First-principles data

PBE+U run on orthorhombic Eu6O4Cl3Br (Pmn2_1) finished: V/N = 26.2 Å3/atom
the Bethe-Salpeter equation (on r2SCAN's bands) run on orthorhombic Ag2CrO4 (Pnma) finished: Eb^BSE (lowest singlet exciton) = 0.485 eV, energy offset ΔE of the lowest optically bright exciton from the lowest singlet state = 0.000 meV, splitting between the lowest singlet and the first non-dark singlet = 0.000 meV, total oscillator strength density of the lowest-lying bright exciton = 0.14 per nm³, oscillator strength of the first bright exciton along its strongest polarization direction = 0.4 per nm³, exciton singlet–triplet splitting = 105.0 meV
r2SCAN run on hexagonal SrGa2 (P6/mmm) finished: rigidity modulus = 37 GPa, modulus of elasticity = 88 GPa
PBEsol run on Al2BP3 (I-4m2), +1% uniaxial strain along [100] finished: directionally averaged hole effective mass (harmonic mean) = 0.332 m_e, energy relative to the unstrained structure = 0.839 meV per atom, longitudinal stress in uniaxial tension (+) or compression (−) = 1.568 GPa
r2SCAN run on monoclinic PbI2 (P2_1/m) finished: optical permittivity ε_opt = 6.23; vs measured: PbI2 (P-3m1): electronic permittivity 5.9 (along c, infrared reflectivity)
G0W0 with the Bethe-Salpeter equation (from r2SCAN) run on rhombohedral Ba3Se2Cl2 (R-3m) (remark: estimated for the indirect exciton, with the direct one at 4.20 eV) finished: calculated optical bandgap at the G0W0/BSE level = 4.01 eV
r2SCAN+rVV10 run on 321 MAX phase Nb3CAs2, wavelength: 633, thickness: 10 finished: lowest principal plasma energy = 3.45 eV, middle principal plasma frequency normalised by the highest = 1, 633 nm reflectivity = 50 %, plasmonic quality factor −ε1/ε2 at 633 nm = 0.00, CIELAB L* = 75, a* = 1
PBEsol+DMFT at 600 K with a fixed double counting run on hexagonal CoWN2 (P6_3/mmc), double counting: fixed, kelvin: 600 finished: DMFT magnetic-ion character of the band-edge states (lesser of the two edge values, 0 if there is no gap or a broad band defines it) = 0.0 %, site-averaged persistent magnetic moment μ_Co in DMFT = 1.9 Bohr magnetons
r2SCAN+U run on orthorhombic FeSb3O8 (Amm2) finished: calculated band gap = 0.00 eV
HSE06 run on monoclinic LiInP2O7 (P2_1) finished: calculated band gap = 6.18 eV
r2SCAN run on V4O2NH (Pm) finished: largest site-resolved magnetic moment = 1.73 Bohr magnetons, Js = 0.11 T, magnitude of the spin polarisation of the Fermi-level density of states = 64 %, E(lowest non-FM order) − E(FM) = -174 meV per magnetic atom
r2SCAN+rVV10 run on orthorhombic LiSrNi2N2 (Amm2) finished: free-carrier plasma frequency along the direction where it is highest = 8.60 eV, plasma frequency spread Δωp (max − min) = 7.52 eV
HSE06 run on KTlF4 (P-6) finished: calculated minimum direct band gap = 3.93 eV
r2SCAN run on cubic SrIn2O4 (Fd-3m) finished: r2SCAN-calculated ε_inf = 3.78
PET-OMat-S (machine-learned potential) run on tetragonal Ga2AlPN2 (I-4m2) (remark: without LO-TO splitting) finished: highest phonon wavenumber at q = 0 (without LO–TO splitting) = 590 cm⁻¹
PBEsol+D3 run on tetragonal Cd2PbS3 (I-4m2), on the lattice of Cd2HgS3 finished: calculated band gap = 1.21 eV
HSE06 run on rhombohedral BiSbSe2Te (R-3m), 2D sheet, 1 layer (remark: doubtful) finished: VBM depth below vacuum = 5.98 eV
r2SCAN+rVV10 run on orthorhombic SnBrF (P2_12_12_1) finished: crystallographic density Dx = 4.64 g/cm^3, cohesive energy = 3.54 eV/atom
PBEsol run on Na2Te (Fm-3m), -0.8% biaxial strain in the (001) plane finished: crystallographic density Dx = 3.071 g/cm^3, average nearest-neighbour interatomic distance = 3.124 Å, shortest Te nearest-neighbour distance = 3.124 Å, maximum distance from Te to its first-shell neighbors = 3.124 Å, strain along the (001) plane normal = 0.626 %; vs measured: unstrained Na2Te (fluorite, Fm-3m): density 2.93 g/cm³ (X-ray)
GW (G0W0 from PBE) run on orthorhombic Ga2NP (Pmc2_1) finished: calculated band gap = 0.94 eV
r2SCAN run on NaCl-type RbBr (remark: without LO-TO splitting) finished: highest phonon wavenumber at q = 0 (without LO–TO splitting) = 89 cm⁻¹; vs measured: RbBr (Fm-3m): highest zone-centre phonon 88 cm⁻¹ (film, far-infrared transmission)
PBEsol run on tetragonal TaMo2 (I4/mmm) finished: crystallographic density Dx = 12.89 g/cm^3, average nearest-neighbour interatomic distance = 2.729 Å, a-axis lattice constant = 3.169 Å, length of lattice vector c = 9.565 Å, average nearest-neighbor distance at the 8-coordinate Ta site = 2.772 Å
PET-OMAD-S (machine-learned potential) run on NaBi (P4/mmm) finished: elastic constant C44 = 11.39 GPa, ν (Hill average) = 0.285, aggregate compressional wave velocity VP = 2.691 km/s, polycrystalline transverse sound velocity = 1.475 km/s, Debye temperature from elastic wave velocities = 161.7 K; vs measured: Debye temperature 140 K (tetragonal, calorimetric, low-temperature heat capacity)
r2SCAN run on monoclinic SrPtRh2O6 (C2/m) finished: V/N = 14.0 Å3/atom
PBE+D3(BJ) run on tetragonal Al2GaP2As (I-4m2) (remark: doubtful) finished: average electron effective mass = 0.35 m_e
PBEsol run on tetragonal BaCd2In2 (I4/mmm), wavelength: 300, thickness: 10 finished: lowest principal plasma energy = 4.59 eV, 300 nm reflectivity = 69 %, plasmonic quality factor −ε1/ε2 at 300 nm = 1.34, CIELAB L* = 79, a* = 2, color coordinate b* = -5
r2SCAN run on hexagonal IrCu (P-6m2) finished: V/N = 13.2 Å3/atom
PBE run on monoclinic InGa2AlP4 (Pm), on the lattice of InGa2AlAs4 finished: directionally averaged hole effective mass (harmonic mean) = 0.116 m_e
the Bethe-Salpeter equation (on r2SCAN's bands) run on rhombohedral Li4ScH3O2 (R-3m) finished: Eb^BSE (lowest singlet exciton) = 0.417 eV, exciton singlet–triplet splitting = 6.9 meV
r2SCAN+D4 run on monoclinic VO2(OH) (Cc) finished: crystallographic density Dx = 3.64 g/cm^3
r2SCAN+D4 run on antifluorite Li2Se (Fm-3m) finished: V/N = 17.6 Å3/atom; vs measured: volume 18.05 Å³/atom (diffraction)
HSE06 run on monoclinic Ba(N3)2 (C2/m) finished: calculated band gap = 4.96 eV